{"formula": "TiWNiCu", "sg": "Pm, no. 6", "xc": "hybrid DFT (HSE06)", "calculated band gap [eV]": 0.00}
{"formula": "Cs6O(AsO4)Br", "sg": "F-43m, no. 216", "xc": "hybrid DFT (HSE06)", "calculated band gap [eV]": 3.14}
{"formula": "BaZnSi", "sg": "P-6m2, no. 187", "xc": "hybrid DFT (HSE06)", "calculated band gap [eV]": 0.00}
{"formula": "sulvanite Cu3NbSe4", "sg": "P-43m, no. 215", "xc": "revTPSS", "calculated band gap [eV]": 1.39, "expt.": "optical gap 2.17 eV (from a Tauc plot for direct transitions, at an unstated temperature, by diffuse reflectance, on a powder)"}
{"formula": "Y2NiIr2", "sg": "Immm", "xc": "DFT (r2SCAN)", "calculated band gap [eV]": 0.00}
{"formula": "RbIF4", "sg": "C2/c, no. 15", "xc": "hybrid DFT (HSE06)", "calculated band gap [eV]": 4.64}
{"formula": "Cs6OBr4", "sg": "R-3c, no. 167", "xc": "hybrid DFT (HSE06)", "calculated band gap [eV]": 3.14}
{"formula": "ZnNiSb2S5", "sg": "P3m1, no. 156", "xc": "r2SCAN+rVV10", "calculated band gap [eV]": 0.00}
{"formula": "BaAg2ZnSn", "sg": "Imm2, no. 44", "xc": "HISS", "calculated band gap [eV]": 0.00}
{"formula": "LiHgBiF6", "sg": "P3, no. 143", "case": "ε = +1% along [0001], all other strain components zero", "xc": "HISS", "calculated band gap [eV]": 5.49}
{"formula": "Bi2Sb4O8S", "sg": "P-1, no. 2", "xc": "hybrid DFT (HSE06)", "calculated band gap [eV]": 3.01}
{"formula": "AcCuOS", "sg": "P4/nmm", "xc": "hybrid DFT (HSE06)", "calculated band gap [eV]": 2.82}
{"formula": "TaTiN2", "sg": "P321, no. 150", "case": "in the TaMoN2 lattice", "xc": "HSEsol+SOC", "calculated band gap [eV]": 0.00}
{"formula": "TlZnPO4", "sg": "P21, no. 4", "xc": "hybrid DFT (HSE06)", "calculated band gap [eV]": 5.09}
{"formula": "SrMn3As3", "sg": "P63/m", "xc": "hybrid DFT (HSE06)", "calculated band gap [eV]": 0.00}
{"formula": "Cu3Nb2O8", "sg": "P-1, no. 2", "xc": "r2SCAN+U", "calculated band gap [eV]": 1.82, "expt.": "Cu3Nb2O8 (P-1): band gap 2.5 eV (film, 145 nm, 295 K, UV-vis absorption edge)"}
{"formula": "TiTaMo2", "sg": "F-43m, no. 216", "xc": "DFT-PBEsol", "calculated band gap [eV]": 0.00}
{"formula": "WMoAs2Br2", "sg": "P3m1, no. 156", "xc": "HSE06+D3(BJ)", "calculated band gap [eV]": 1.07}
{"formula": "(YxSb1−x)2O3 (x = 0.979)", "sg": "Ia-3, no. 206", "case": "substitutionally disordered alloy", "xc": "hybrid DFT (HSE06)", "remark": "The cell didn't keep the structure that is given, since the atoms of one kind of site moved 0.13 Å together, so its values are those of a distorted form", "calculated band gap [eV]": 3.97}
{"formula": "Rb3BeH5", "sg": "I4/mcm", "xc": "hybrid DFT (HSE06)", "calculated band gap [eV]": 4.46}
{"formula": "SiAs4Se8", "sg": "F-43m", "xc": "GW (G₀W₀@r2SCAN)", "calculated band gap [eV]": 1.10}
{"formula": "AgCu3", "sg": "Pmmm, no. 47", "xc": "DFT (r2SCAN)", "calculated band gap [eV]": 0.00}
{"formula": "SrGeTeO6", "sg": "P312, no. 149", "xc": "DD-r2SCANH", "calculated band gap [eV]": 6.85}
{"formula": "RbAgB2Br8", "sg": "R-3, no. 148", "xc": "hybrid DFT (HSE06)", "calculated band gap [eV]": 4.72}
{"formula": "La3Pd2Al9", "sg": "Imm2", "xc": "DFT (r2SCAN)", "calculated band gap [eV]": 0.00}
{"formula": "Au3Pd2In", "sg": "P-6m2", "case": "on the lattice of Au3Ag2In", "xc": "HSEsol", "calculated band gap [eV]": 0.00}
{"formula": "YMn2Ga2C", "sg": "P4/mmm, no. 123", "case": "-1% [100] uniaxial strain", "xc": "DFT-PBEsol", "calculated band gap [eV]": 0.00}
{"formula": "M-type YTaO4", "case": "at a pressure of 1.5 GPa", "xc": "hybrid DFT (HSE06)", "calculated band gap [eV]": 5.74, "expt.": "YTaO4 (C2/c) at ambient pressure: optical gap 5.0 eV (single crystal, absorption edge from Tauc plots of polarized transmittance)"}
{"formula": "SnxMn1−xS (x = 0.625)", "sg": "Pnma, no. 62", "case": "substitutionally disordered alloy", "xc": "hybrid DFT (HSE06)", "remark": "The cell didn't keep the structure that is given, since its atoms moved up to 1.2 Å from their sites and it was strained by 8%, so its values are those of a distorted form", "calculated band gap [eV]": 1.42}
{"formula": "MgGaBr3", "sg": "Pnma", "xc": "hybrid DFT (HSE06)", "calculated band gap [eV]": 3.30}
{"formula": "(0 1 0)-oriented Mn2B surface", "sg": "Fddd, no. 70", "case": "thickness t = 7.1 Å", "xc": "hybrid DFT (HSE06)", "calculated band gap [eV]": 0.00, "expt.": "bulk Mn2B (phase not stated): band gap 0 eV (a metal, no gap)"}
{"formula": "KYIn2Cl6", "sg": "R3, no. 146", "case": "shear strain of +3% between the [1-100] and [0001] directions", "xc": "DFT (r2SCAN)", "calculated band gap [eV]": 4.01}